Computed values

TaBrCl (space group P3m1) by rVV10 (remark: doubtful: the cells may be in different spin or electronic states, so their differences needn't come from the stated change; without LO-TO splitting) => highest-frequency Γ mode without LO–TO splitting 265 cm-1
IrRh7 (space group Fm-3m) by PBEsol (remark: without LO-TO splitting) => highest-frequency Γ mode without LO–TO splitting 248 cm-1
MnGaO3 (space group Cmcm) by r²SCAN+U (remark: without LO-TO splitting) => highest-frequency Γ mode without LO–TO splitting 674 cm-1
cubic cadmium indium sulfide by r²SCAN (remark: without LO-TO splitting) => highest-frequency Γ mode without LO–TO splitting 358 cm-1 [expt.: highest zone-centre phonon = 366 cm⁻¹ (spinel, single crystal, Raman, A1g mode)]
Hg₆S₅Se (space group P3m1) by r²SCAN (remark: without LO-TO splitting) => highest-frequency Γ mode without LO–TO splitting 279 cm-1
Y₃NS₃ (space group Pnma) by r²SCAN (remark: without LO-TO splitting) => highest-frequency Γ mode without LO–TO splitting 617 cm-1
tolbachite (cupric chloride) by r²SCAN+rVV10 (remark: without LO-TO splitting) => highest-frequency Γ mode without LO–TO splitting 311 cm-1
TaNiSi (space group P-62m) by PBEsol (remark: without LO-TO splitting) => highest-frequency Γ mode without LO–TO splitting 435 cm-1
LuCoIrGe₂ (space group I-4m2), biaxial ε∥ = +1.5%, (001) plane by r²SCAN (remark: without LO-TO splitting) => highest-frequency Γ mode without LO–TO splitting 301 cm-1
Cs₂UO₄ (cesium monouranate) (space group I4/mmm) by r²SCAN (remark: without LO-TO splitting) => highest-frequency Γ mode without LO–TO splitting 668 cm-1
YSeI (space group Pmmn), biaxial ε∥ = -3%, (001) plane by rVV10 (remark: without LO-TO splitting) => highest-frequency Γ mode without LO–TO splitting 229 cm-1
TcC₃O₃Cl (space group I-43m) by r²SCAN+rVV10 (remark: without LO-TO splitting) => highest-frequency Γ mode without LO–TO splitting 2117 cm-1
gadolinium orthoferrite perovskite by r²SCAN+U (remark: without LO-TO splitting) => highest-frequency Γ mode without LO–TO splitting 649 cm-1 [expt.: highest zone-centre phonon = 640.5 cm⁻¹ (powder, 80 K, Raman)]
Al₇P₂As₃Sb₂ (space group R3m) by PBEsol (remark: without LO-TO splitting) => highest-frequency Γ mode without LO–TO splitting 436 cm-1
BaLa₂Se₃ (space group P-3m1), under +3.6% shear between [11-20] and [0001] by PBEsol (remark: without LO-TO splitting) => highest-frequency Γ mode without LO–TO splitting 194 cm-1
Y2SiO4Se (space group Pbcm) by r²SCAN (remark: without LO-TO splitting) => highest-frequency Γ mode without LO–TO splitting 976 cm-1